{"formula": "C9H6CoN6O2", "sg": "C2/m, No. 12", "xc": "r2SCAN+rVV10", "net moment [μB per atom]": 0.12}
{"formula": "Cs2PtI6", "sg": "Fm-3m, No. 225", "expt.": "band gap 1.3 eV (powder, experimental gap), optical gap 1.3 eV (powder, UV-vis-NIR with integrating sphere)", "xc": "r2SCAN+rVV10", "computed least direct gap [eV]": 0.60, "computed band gap with spin-orbit coupling [eV]": 0.47}
{"formula": "KGdFeO3", "sg": "Cmcm, No. 63", "xc": "r2SCAN+U", "mean electron mass [electron masses]": 0.63}
{"formula": "MoIr3", "sg": "P63/mmc, No. 194", "case": "-1.5% biaxial strain in the (0001) plane, other dimensions held", "xc": "r²SCAN", "remark": "doubtful: the average over energy may be far from the value at the Fermi level itself, and can even change the other way", "density of states within about 0.2 eV of the Fermi level [states/eV per atom]": 0.549}
{"formula": "Pb2ZnNpS5", "sg": "Cmc21, No. 36", "xc": "r²SCAN", "magnetisation [T]": 0.16}
{"formula": "IrZn3", "sg": "Pmmn", "xc": "r²SCAN", "shear modulus [GPa]": 47.5, "Young's modulus [GPa]": 129, "Poisson ratio": 0.36, "density [g/cm³]": 11.8, "hydrostatic bulk modulus [GPa]": 154, "universal anisotropy index": 1.0}
{"formula": "tetragonal TiAl3 (001) on top of monoclinic B4C (010)", "xc": "r2SCAN+rVV10 with HSE06 band edges", "remark": "this method failed a lab check: a barrier's change between two metals on one substrate", "electron barrier [eV]": 1.75, "hole barrier [eV]": 2.04}
{"formula": "InCSO3F3", "sg": "P-1, No. 2", "xc": "r2SCAN+rVV10", "energy above hull [meV/atom]": 441, "cohesive energy [eV/atom]": 4.21, "density [g/cm³]": 3.14}
{"formula": "PdCu6Au5", "sg": "Immm, No. 71", "xc": "r²SCAN", "states at Fermi level with spin-orbit coupling [per eV per atom]": 0.25}
{"formula": "Zr2Ti2CN3", "sg": "R3m, No. 160", "xc": "HSE06", "computed band gap [eV]": 0.00}
{"formula": "C6H17GeN3S3", "sg": "P-1", "xc": "r2SCAN+rVV10", "electron density of states mass [m_e]": 3.4, "effective density of conduction states at 300 K [per cm³]": 1.6e+20, "distance to the next conduction band [eV]": 0.46, "hole mass [m_e]": 5.4, "hole density of states mass [m_e]": 5.3, "effective density of valence states at 300 K [per cm³]": 3e+20}
{"formula": "KMgP3O9", "sg": "P-6c2, No. 188", "case": "K(i)", "xc": "DD-RSH-CAM", "remark": "further charges may be stable", "transition level above valence band (+1/0) [eV]": 8.43, "transition level below conduction band (+1/0) [eV]": 1.70}